Calculated properties

## VOF3 (vanadyl trifluoride) [P2_1/c, monoclinic]
r2SCAN+rVV10 results
S_vib at 50 K: 11.5 J/(mol K)
S_vib at 100 K: 34.5 J/(mol K)
S_vib at 200 K: 78.0 J/(mol K)
S_vib at 298 K: 112.5 J/(mol K)
S_vib at 600 K: 186.0 J/(mol K)
S_vib at 1000 K: 246.0 J/(mol K)

## Sr3LaC2N4F5 [Cm, monoclinic]
r²SCAN results
S_vib at 50 K: 28 J/(mol K)
S_vib at 100 K: 102 J/(mol K)
S_vib at 200 K: 249 J/(mol K)
S_vib at 298 K: 360 J/(mol K)
S_vib at 600 K: 582 J/(mol K)
S_vib at 1000 K: 760 J/(mol K)

## NiCr3S6O24 [R3, rhombohedral]
r2SCAN+U results
S_vib at 50 K: 34 J/(mol K)
S_vib at 100 K: 133 J/(mol K)
S_vib at 200 K: 347 J/(mol K)
S_vib at 298 K: 537 J/(mol K)
S_vib at 600 K: 983 J/(mol K)
S_vib at 1000 K: 1370 J/(mol K)

## CrCoS2 [P-4m2, tetragonal]
r2SCAN+rVV10 results
S_vib at 50 K: 8.4 J/(mol K)
S_vib at 100 K: 28.8 J/(mol K)
S_vib at 200 K: 71.6 J/(mol K)
S_vib at 298 K: 104.4 J/(mol K)
S_vib at 600 K: 169.6 J/(mol K)
S_vib at 1000 K: 219.6 J/(mol K)

## CuMn3Sn2S8 [R3m]
r²SCAN results
S_vib at 50 K: 42 J/(mol K)
S_vib at 100 K: 139 J/(mol K)
S_vib at 200 K: 314 J/(mol K)
S_vib at 298 K: 437 J/(mol K)
S_vib at 600 K: 671 J/(mol K)
S_vib at 1000 K: 847 J/(mol K)

## monoclinic lutetium(III) oxide (Lu2O3) [C2/m, monoclinic]
r²SCAN results
S_vib at 50 K: 10.5 J/(mol K)
S_vib at 100 K: 34.0 J/(mol K)
S_vib at 200 K: 78.5 J/(mol K)
S_vib at 298 K: 115.5 J/(mol K)
S_vib at 600 K: 193.0 J/(mol K)
S_vib at 1000 K: 254.5 J/(mol K)
measured: Lu2O3 (Ia-3): standard entropy = 110 J/(mol K) (298.15 K, evaluated compilation)

## PaPtMnO6 [C2/c, monoclinic]
r²SCAN results
S_vib at 50 K: 14.4 J/(mol K)
S_vib at 100 K: 45.9 J/(mol K)
S_vib at 200 K: 115.2 J/(mol K)
S_vib at 298 K: 177.3 J/(mol K)
S_vib at 600 K: 313.2 J/(mol K)
S_vib at 1000 K: 423.0 J/(mol K)

## BI3 (triiodoborane) [P6_3/m, hexagonal]
r2SCAN+rVV10 results
S_vib at 50 K: 56.0 J/(mol K)
S_vib at 100 K: 98.8 J/(mol K)
S_vib at 200 K: 150.8 J/(mol K)
S_vib at 298 K: 184.4 J/(mol K)
S_vib at 600 K: 249.2 J/(mol K)
S_vib at 1000 K: 298.8 J/(mol K)
measured: standard entropy = 227 J/(mol K) (298 K)

## C3H6LiO7P [P-1, triclinic]
r2SCAN+rVV10 results
S_vib at 50 K: 20 J/(mol K)
S_vib at 100 K: 63 J/(mol K)
S_vib at 200 K: 146 J/(mol K)
S_vib at 298 K: 218 J/(mol K)
S_vib at 600 K: 401 J/(mol K)
S_vib at 1000 K: 578 J/(mol K)

## GaFe8Zn3O16 [Pm, monoclinic]
r2SCAN+U results
S_vib at 50 K: 22 J/(mol K)
S_vib at 100 K: 104 J/(mol K)
S_vib at 200 K: 319 J/(mol K)
S_vib at 298 K: 512 J/(mol K)
S_vib at 600 K: 938 J/(mol K)
S_vib at 1000 K: 1280 J/(mol K)

## SnSrS3 [Pnma, orthorhombic]
r²SCAN results
S_vib at 50 K: 16.5 J/(mol K)
S_vib at 100 K: 52.5 J/(mol K)
S_vib at 200 K: 115.5 J/(mol K)
S_vib at 298 K: 160.0 J/(mol K)
S_vib at 600 K: 243.5 J/(mol K)
S_vib at 1000 K: 306.5 J/(mol K)

## Mn3Sr4O8Cl2 [I4/mmm, tetragonal]
r2SCAN+U+rVV10 results
S_vib at 50 K: 22 J/(mol K)
S_vib at 100 K: 97 J/(mol K)
S_vib at 200 K: 258 J/(mol K)
S_vib at 298 K: 389 J/(mol K)
S_vib at 600 K: 656 J/(mol K)
S_vib at 1000 K: 865 J/(mol K)

## FeC6H2O4N2·2H2O [P-1, triclinic]
r2SCAN+rVV10 results
S_vib at 50 K: 21 J/(mol K)
S_vib at 100 K: 67 J/(mol K)
S_vib at 200 K: 162 J/(mol K)
S_vib at 298 K: 244 J/(mol K)
S_vib at 600 K: 456 J/(mol K)
S_vib at 1000 K: 659 J/(mol K)

## LaOI [P4/nmm]
r2SCAN+rVV10 results
S_vib at 50 K: 15.9 J/(mol K)
S_vib at 100 K: 40.8 J/(mol K)
S_vib at 200 K: 78.3 J/(mol K)
S_vib at 298 K: 104.1 J/(mol K)
S_vib at 600 K: 153.6 J/(mol K)
S_vib at 1000 K: 191.1 J/(mol K)

## BiGdO4 [C2/c, monoclinic]
r²SCAN results
S_vib at 50 K: 11.4 J/(mol K)
S_vib at 100 K: 38.4 J/(mol K)
S_vib at 200 K: 91.8 J/(mol K)
S_vib at 298 K: 135.6 J/(mol K)
S_vib at 600 K: 228.6 J/(mol K)
S_vib at 1000 K: 301.8 J/(mol K)

## β-trilithium vanadate (Li3VO4)
r²SCAN results
S_vib at 50 K: 4.0 J/(mol K)
S_vib at 100 K: 20.8 J/(mol K)
S_vib at 200 K: 71.2 J/(mol K)
S_vib at 298 K: 120.0 J/(mol K)
S_vib at 600 K: 233.6 J/(mol K)
S_vib at 1000 K: 329.6 J/(mol K)

## La2O4 [C2/m, monoclinic]
r²SCAN results
S_vib at 50 K: 9.6 J/(mol K)
S_vib at 100 K: 37.8 J/(mol K)
S_vib at 200 K: 98.4 J/(mol K)
S_vib at 298 K: 145.2 J/(mol K)
S_vib at 600 K: 239.4 J/(mol K)
S_vib at 1000 K: 313.8 J/(mol K)

## double perovskite AuAgCs2Cl6 [I4/mmm, tetragonal]
r2SCAN+rVV10 results
S_vib at 50 K: 92 J/(mol K)
S_vib at 100 K: 202 J/(mol K)
S_vib at 200 K: 348 J/(mol K)
S_vib at 298 K: 442 J/(mol K)
S_vib at 600 K: 612 J/(mol K)
S_vib at 1000 K: 739 J/(mol K)

## Mg2BO3F [Pnma, orthorhombic]
r²SCAN results
S_vib at 50 K: 2.1 J/(mol K)
S_vib at 100 K: 15.4 J/(mol K)
S_vib at 200 K: 58.1 J/(mol K)
S_vib at 298 K: 98.7 J/(mol K)
S_vib at 600 K: 193.9 J/(mol K)
S_vib at 1000 K: 275.1 J/(mol K)

## PtSO4 (platinum(II) sulfate) [P4_2/m, tetragonal]
r²SCAN results
S_vib at 50 K: 10.8 J/(mol K)
S_vib at 100 K: 30.6 J/(mol K)
S_vib at 200 K: 69.0 J/(mol K)
S_vib at 298 K: 102.0 J/(mol K)
S_vib at 600 K: 181.2 J/(mol K)
S_vib at 1000 K: 250.2 J/(mol K)

## Sr3GeO5 [P4/ncc, tetragonal]
r²SCAN results
S_vib at 50 K: 19.8 J/(mol K)
S_vib at 100 K: 68.4 J/(mol K)
S_vib at 200 K: 158.4 J/(mol K)
S_vib at 298 K: 226.8 J/(mol K)
S_vib at 600 K: 367.2 J/(mol K)
S_vib at 1000 K: 477.9 J/(mol K)

## Nb2CaF12 [C2, monoclinic]
r2SCAN+rVV10 results
S_vib at 50 K: 51 J/(mol K)
S_vib at 100 K: 138 J/(mol K)
S_vib at 200 K: 286 J/(mol K)
S_vib at 298 K: 400 J/(mol K)
S_vib at 600 K: 633 J/(mol K)
S_vib at 1000 K: 818 J/(mol K)

## MnAgLiI4 [I-4, tetragonal]
r2SCAN+U+rVV10 results
S_vib at 50 K: 90.3 J/(mol K)
S_vib at 100 K: 171.5 J/(mol K)
S_vib at 200 K: 275.1 J/(mol K)
S_vib at 298 K: 340.9 J/(mol K)
S_vib at 600 K: 459.9 J/(mol K)
S_vib at 1000 K: 548.8 J/(mol K)

## Pr4NS3Cl3 [P63mc]
r²SCAN results
S_vib at 50 K: 51 J/(mol K)
S_vib at 100 K: 138 J/(mol K)
S_vib at 200 K: 278 J/(mol K)
S_vib at 298 K: 375 J/(mol K)
S_vib at 600 K: 558 J/(mol K)
S_vib at 1000 K: 696 J/(mol K)

## Na2S·5H2O [Cmcm]
r2SCAN+rVV10 results
S_vib at 50 K: 20 J/(mol K)
S_vib at 100 K: 74 J/(mol K)
S_vib at 200 K: 184 J/(mol K)
S_vib at 298 K: 272 J/(mol K)
S_vib at 600 K: 468 J/(mol K)
S_vib at 1000 K: 639 J/(mol K)

## Rh2O3(II)-type iron sesquioxide (Fe2O3)
r2SCAN+U results
S_vib at 50 K: 2.5 J/(mol K)
S_vib at 100 K: 15.5 J/(mol K)
S_vib at 200 K: 52.0 J/(mol K)
S_vib at 298 K: 86.5 J/(mol K)
S_vib at 600 K: 161.5 J/(mol K)
S_vib at 1000 K: 222.5 J/(mol K)
measured: Fe2O3 (hematite, R-3c): standard entropy = 87.4 J/(mol K) (298 K, internally consistent dataset, optimised value)

## Sn3Te4 [R-3m, rhombohedral]
r2SCAN+rVV10 results
S_vib at 50 K: 70.0 J/(mol K)
S_vib at 100 K: 160.3 J/(mol K)
S_vib at 200 K: 271.6 J/(mol K)
S_vib at 298 K: 339.5 J/(mol K)
S_vib at 600 K: 460.6 J/(mol K)
S_vib at 1000 K: 549.5 J/(mol K)

## ZnSe [R3m]
r²SCAN results
S_vib at 50 K: 9.6 J/(mol K)
S_vib at 100 K: 26.6 J/(mol K)
S_vib at 200 K: 54.2 J/(mol K)
S_vib at 298 K: 72.4 J/(mol K)
S_vib at 600 K: 106.4 J/(mol K)
S_vib at 1000 K: 131.6 J/(mol K)
measured: ZnSe (F-43m): standard entropy = 72.12 J/(mol K) (298 K, from fit to measured heat capacities, calorimetry)

## CrAuSe4 [P2/m, monoclinic]
r²SCAN results
S_vib at 50 K: 26.4 J/(mol K)
S_vib at 100 K: 76.8 J/(mol K)
S_vib at 200 K: 158.4 J/(mol K)
S_vib at 298 K: 213.0 J/(mol K)
S_vib at 600 K: 315.0 J/(mol K)
S_vib at 1000 K: 390.6 J/(mol K)

## Ba2ZnRhO6 [Fm-3m]
r²SCAN results
S_vib at 50 K: 18 J/(mol K)
S_vib at 100 K: 68 J/(mol K)
S_vib at 200 K: 167 J/(mol K)
S_vib at 298 K: 245 J/(mol K)
S_vib at 600 K: 403 J/(mol K)
S_vib at 1000 K: 527 J/(mol K)

## post-perovskite MgGeO3 [Cmcm]
r²SCAN results
S_vib at 50 K: 3.5 J/(mol K)
S_vib at 100 K: 14.5 J/(mol K)
S_vib at 200 K: 46.0 J/(mol K)
S_vib at 298 K: 77.5 J/(mol K)
S_vib at 600 K: 150.0 J/(mol K)
S_vib at 1000 K: 210.0 J/(mol K)
measured: MgGeO3 (phase not stated): standard entropy = 70.5 J/(mol K) (298 K)

## La4O4SeS2 [Amm2, orthorhombic]
r²SCAN results
S_vib at 50 K: 30 J/(mol K)
S_vib at 100 K: 97 J/(mol K)
S_vib at 200 K: 220 J/(mol K)
S_vib at 298 K: 311 J/(mol K)
S_vib at 600 K: 491 J/(mol K)
S_vib at 1000 K: 628 J/(mol K)